DFT results

YLaS [No. 129]; r²SCAN; magnetic moment: 0.16 μB/atom
MgNa3P [No. 129]; r²SCAN+rVV10, for the best-conducting or the mean polarisation; energy of the lowest plasmon for the best-conducting or the mean polarisation: 1.92 eV
Zn2SbI [I-42d]; HSE06; computed least direct gap: 2.11 eV
ZnLiGe [No. 186]; MACE-MPA-0 (machine-learned potential); formation energy: -0.21 eV/atom
CrVWO6 [P42nm]; r²SCAN+rVV10; density: 6.82 g/cm³; energy above competing phases: -2 meV/atom; cohesive energy: 6.31 eV/atom
NbSBr3 [C2]; r²SCAN+rVV10, at 0 K, by one route; spontaneous polarisation: 48.1 μC/cm²
MoTiC [No. 109]; PBEsol; formation energy: -0.45 eV/atom
KGe3NbO9 [P-6c2]; r²SCAN+rVV10; density: 3.84 g/cm³; energy above competing phases: 62 meV/atom; cohesive energy: 5.42 eV/atom
WMoSe4 [Pmma], sheet, 1 layer; r²SCAN+rVV10; cleavage energy: 0.36 J/m2
Hf2Ni2SnGe [P-4m2]; PET-OMAD-S (machine-learned potential); volume: 17.3 Å³/atom
MnYCaGe2 [No. 63]; r²SCAN; volume: 21.9 Å³/atom
PbZrS3 [Pnma]; r²SCAN; bulk modulus: 80 GPa
TlCs3Cl4 [No. 42]; r²SCAN; formation energy: -1.97 eV/atom
CuRuW2 [No. 139]; PBEsol; formation energy: 0.23 eV/atom
Ga3Tc2Ge3 [No. 14]; PBEsol; formation energy: -0.19 eV/atom
V2NbCrO8 [No. 8]; r²SCAN+U; volume: 10.4 Å³/atom
CsAlSbBr7 [Cm]; r²SCAN; density: 3.64 g/cm³; energy above competing phases: 18 meV/atom; cohesive energy: 2.86 eV/atom
AuCoMg [No. 38], at p = 5 GPa; AM05; density of states at the Fermi level: 0.838 states/eV per atom; spin polarisation near the Fermi level: -57.19 %; largest spin moment on one atom: 1.524 μB
hcp Re; LDA; resistivity times mean free path, ρλ (in the basal plane): 6.607 10⁻¹⁶ Ω m²; resistivity times mean free path, ρλ (along c): 4.395 10⁻¹⁶ Ω m²
Sr2PbSnS4 [P2/m]; r²SCAN+rVV10; volume: 26.5 Å³/atom
Be2SeS [P-4m2]; PBE; energy of mixing from BeSe and BeS in the F-43m structure: 15.60 meV/atom
Li4Ni3O6 [C2/m]; r²SCAN; computed least direct gap: 0.42 eV
InCuPd2 [No. 139]; r²SCAN; resistivity at 300 K: 3.6 μΩ cm
CuAl [No. 123]; LDA; volume: 12.5 Å³/atom [experimental value: CuAl (C2/m): volume 14.03 Å³/atom (diffraction)]